[r2SCAN meta-GGA] TaNiPtCu in I-4m2: DOS at the Fermi level (SOC included) = 0.43 per eV per atom, spin-orbit-corrected cohesive energy E_coh = 5.71 eV/atom
[r²SCAN+rVV10] Tm(OH)2Cl in Pnma, 300 K: median phonon group velocity (heat-carrying modes, minimum-κ direction) = 1.8 km s⁻¹
[GFN1-xTB (tight binding)] Si2CN4 in Aea2: atomic volume = 14.3 Å^3/atom
[r2SCAN meta-GGA] Hf2N2Te in Immm: bulk modulus K = 124 GPa
[r2SCAN meta-GGA] intermetallic PtCu2Zn in I-4m2: Pt 5d electron count per atom (filled states) = 9.3, occupied Pt 5d band center relative to the Fermi level = -3.45 eV, Cu 3d electron count per atom (filled states) = 9.8, occupied Cu 3d band center relative to the Fermi level = -2.93 eV, Zn 3d electron count per atom (filled states) = 10, occupied Zn 3d band center relative to the Fermi level = -7.52 eV
[vdW-DF-cx] GeAs2Se4 in R-3m: E_f = -0.16 eV/atom
[r²SCAN+rVV10] InGaSeS in P3m1: elastic modulus c11 = 88.8 GPa, elastic modulus c12 = 25.7 GPa, elastic modulus c13 = 12.5 GPa, elastic modulus c33 = 30.6 GPa, elastic modulus c44 = 9.7 GPa, elastic modulus c14 = 5.7 GPa
[PET-OMat-S (machine-learned potential)] D019 Ti3Ga in P63/mmc: E_f = -0.32 eV/atom
[r2SCAN meta-GGA] thorium iridium silicide (ThIrSi3) in I4mm: phonon cutoff energy = 55 meV
[r²SCAN+U] actinium tungsten oxide (AcWO4) in C2/c: energy offset ΔE to the next same-spin valence band = 2.17 eV
[r²SCAN+rVV10 shifted to the HSE06 gap] C5H9O4PS in Pna21: refractive index n (λ → ∞) = 1.67, electronic part of the relative permittivity (ε_el) = 2.80, index of refraction at 589 nm = 1.69, birefringence in the long-wavelength limit = 0.095, birefringence Δn at 589 nm = 0.101, Abbe value = 52
[r²SCAN+SOC] ScSb3S6 in P21/m, holes (remark: The undoped crystal's own electrons and holes change the coefficient by 10 μV/K or more up to 10¹⁸ per cm³ at 900 K, and the second set's often at heavier doping and lower temperature too. Those values hang on the gap, and on giving electrons and holes the same relaxation time. r2SCAN usually makes a gap too narrow. HSE06 gives these bands a gap of 1.38 eV): peak relaxation-time-normalized power factor at 300 K = 5.2 ×10¹⁰ W/(m K² s), peak relaxation-time-normalized power factor at 600 K = 9.9 ×10¹⁰ W/(m K² s), peak relaxation-time-normalized power factor at 900 K = 13 ×10¹⁰ W/(m K² s)
[r2SCAN meta-GGA] intermetallic LaHfZn17 in R3m: unscreened free-carrier plasma energy ħω_p = 3.93 eV, minimum unscreened ħω_p over polarizations = 3.83 eV, lowest plasmon energy ħω_pl = 12.86 eV, plasmonic quality factor −ε_1/ε_2 at 633 nm = 0.01, absorptance averaged over the solar spectrum in the opaque limit = 36 %, luminous transmittance of a 10 nm thick film = 13 %
[r²SCAN+rVV10] barium zirconium arsenide (Ba4ZrAs4) in P42/nmc, 600 K: third-order force as a percentage of the second-order force for classical thermal displacements = 27, percentage share of four-phonon interactions in the scattering of heat-conducting phonons = 12, coherence contribution to lattice thermal conductivity in percent = 24
[r2SCAN meta-GGA] CaRuIrP2 in P3221: 3d-projected local density of states at the Fermi level per eV per calcium atom = 0.23, 4d-projected local density of states at the Fermi level per eV per ruthenium atom = 0.45, 5d-projected local density of states at the Fermi level per eV per iridium atom = 0.32, 3p-projected local density of states at the Fermi level per eV per phosphorus atom = 0.21
[HSE06 hybrid DFT] rubidium lithium iridium hydride (Rb2LiIrH6) in P-3m1: calculated direct band gap = 4.82 eV, calculated E_g^SOC = 4.41 eV, calculated direct band gap with SOC = 4.52 eV
[r2SCAN meta-GGA] barium calcium copper fluoride (BaCaCuF7) in P21/c: electric field gradient V_zz at Ba = 7.67 ×10²¹ V/m², asymmetry parameter of the electric field gradient at Ba = 0.30, absolute value of the nuclear quadrupole coupling constant of barium = 43.8 MHz, max. NQR freq. (Ba) = 22.2 MHz, electric field gradient V_zz at Ca = 3.23 ×10²¹ V/m², asymmetry parameter of the electric field gradient at Ca = 0.22
[a hybrid's calculation of manganese's light (HSE06 ΔSCF on r²SCAN+U's structure, scaled to measurement)] calcium titanium oxide (CaTiO3) in R-3: emission energy E_em of Mn²⁺ = 2.001 eV
[HSE06 hybrid DFT] TbMoO4Cl in C2/m, holes: thermopower at 300 K for a doping level of 1e+18 cm⁻³ = 716 μV K⁻¹, thermopower at 300 K for a doping level of 1e+19 cm⁻³ = 518 μV K⁻¹, thermopower at 300 K for a doping level of 1e+20 cm⁻³ = 318 μV K⁻¹, thermopower at 300 K for a doping level of 1e+21 cm⁻³ = 108 μV K⁻¹
[r²SCAN+rVV10] radium europium silver sulfide (RaEuAgS3) in C2/m: ω_p = 0.84 eV, v_F,rms = 0.96 ×10⁵ m/s, λ × ρ_0 = 74.2 ×10⁻¹⁶ Ω m², ω_p,min = 0.63 eV, ω_p,max = 0.98 eV, figure of merit ρλ along the optimal transport axis = 57.3 ×10⁻¹⁶ Ω m²
[r2SCAN meta-GGA] antimony(III,V) oxide (SbO2) in Pnna, (0 1 0) slab, terminated by a half-occupied layer of Sb over O: calculated E_gap at the surface = 2.63 eV
[r²SCAN+U] yttrium magnesium vanadium oxide (Y2MgVO6) in P21/c, (0 0 1) slab, terminated by 1.5 O (out of 2 O) over MgV, from the bulk band edges: surface electron affinity (EA) = 3.41 eV
[r2SCAN meta-GGA] zinc palladium fluoride (ZnPdF4) in C2/c: energy above hull (E_hull) = 65 meV per atom, cohesive energy (E_coh) = 3.45 eV/atom, density ρ = 5.55 g/cm3
[r2SCAN meta-GGA] HgGa4P4Se in R3m, 300 K: lattice thermal conductivity = 4.5 W/(m K), isotopically pure lattice thermal conductivity = 4.6 W/(m K), κ_L at 100 nm grain size = 3.5 W/(m K), phonon thermal diffusivity D_ph = 2.6 mm²/s, isochoric heat capacity per unit volume = 1.71 MJ/(m³ K), anharmonic phonon linewidth as a percentage of phonon frequency (weighted by heat capacity) = 2.8
[r2SCAN meta-GGA] intermetallic Ca2Ni3Cu4 in Fmmm: ρλ figure of merit along the worst transport axis = 19.1 ×10⁻¹⁶ Ω m²
[r²SCAN+rVV10 shifted to the HSE06 gap] AgInTe2 in P-4m2: refractive index n (λ → ∞) = 3.07, electronic part of the relative permittivity (ε_el) = 9.42, index of refraction at 589 nm = 3.23, birefringence in the long-wavelength limit = 0.075, birefringence Δn at 589 nm = 0.566, photon energy hν at the 1 per micron onset of direct absorption = 0.74 eV [observed: AgInTe2 (I-42d): electronic permittivity 6.48 (300 K, E perpendicular to [111]); AgInTe2 (chalcopyrite, I-42d): refractive index 3.4]
[r2SCAN meta-GGA] magnesium aluminum germanide (Mg17Al11Ge) in Cm: calculated VBM–CBM gap = 0.00 eV
[r2SCAN meta-GGA] silver chromium vanadium sulfide (Ag2Cr2VS6) in C2/m: energy above hull (E_hull) = 46 meV per atom, cohesive energy (E_coh) = 3.97 eV/atom, density ρ = 4.24 g/cm3
[r2SCAN meta-GGA] strontium calcium germanide (Sr3CaGe2) in Ibam: mean Bader atomic volume of strontium = 24.7 Å³, mean Bader atomic volume of calcium = 16.0 Å³, mean Bader atomic volume of germanium = 57.5 Å³
[r²SCAN+rVV10] RbRuBrCl6 in P1: effective hole mass 9° away from the [01−1] direction = 0.95 m_e, m_h* (20° from a) = 2.6 m_e
[r²SCAN+SOC] La2VAgN in P4/mmm: MCA energy = 0.25 meV per magnetic atom, anisotropy field = 3.8 T, magnetic hardness parameter κ = 2.79, theoretical (BH)_max = 12 kJ/m³, spin magnetization μ₀M = 0.24 T
[r2SCAN meta-GGA] Mo2FePt in P4/mmm: E_f = -0.06 eV/atom